Simulation summary

According to r²SCAN, SnRb4O4 (space group P-1) has a C44 of 13.6 GPa, a C55 of 14.2 GPa, a C66 of 13.2 GPa, a C14 of -2.6 GPa, a C15 of 6.5 GPa and a C16 of -1.6 GPa.
At the revTPSS level, C15 Cr2Nb shows a V/N of 13.5 Å³/atom. Experimentally, it has a volume of 14.13 Å³/atom (diffraction).
At the r²SCAN level, Au3PSe4 (space group P-3m1) shows a formation enthalpy of -0.01 eV atom⁻¹.
According to PBEsol+DMFT at 600 K with a fixed double counting, FeLa2Ge4 (space group Amm2) (double counting: fixed, kelvin: 600) has a proportion of states on the magnetic ions at the poorer edge of the DMFT band gap, defined as 0 if the gap is absent or set by a broad band of 0.00 %.